Simulation summary

| compound | symmetry | observed | theory | remark | result |
|---|---|---|---|---|---|
| β-iron disilicide | - | Debye temperature 630 K (0 K, calorimetric, heat capacity) | MS2 | - | longitudinal wave velocity v<sub>l</sub> 8.57 km/s; transverse acoustic velocity 5.18 km/s; Debye temperature 741 K |
| Tl2212 | I4/mmm | Debye temperature 254 K | BEEF-vdW | - | longitudinal wave velocity v<sub>l</sub> 4.34 km/s; transverse acoustic velocity 2.45 km/s; Debye temperature 324 K |
| A15 Nb3Sn | Pm-3n | Debye temperature 228 K (A15, calorimetric, specific heat) | rev-vdW-DF2 | - | longitudinal wave velocity v<sub>l</sub> 4.91 km/s; transverse acoustic velocity 1.92 km/s; Debye temperature 244 K |
| Al<sub>2</sub>Ca<sub>3</sub>Si<sub>3</sub>O<sub>12</sub> | Ia-3d | longitudinal speed of sound 9.29 km/s (grossular garnet, 300 K, isotropic average from elastic moduli), transverse speed of sound 5.498 km/s (295 K, Voigt-Reuss-Hill average of measured elastic constants), Debye temperature 824 K (grossular garnet, 300 K) | r2SCAN+D4 | - | longitudinal wave velocity v<sub>l</sub> 9.41 km/s; transverse acoustic velocity 5.52 km/s; Debye temperature 837 K |
| amorphous Si61B32Zn7 oxide | - | - | r2SCAN+rVV10 | a learned potential made the glass | longitudinal wave velocity 4.70 km/s; S-wave velocity 2.73 km/s |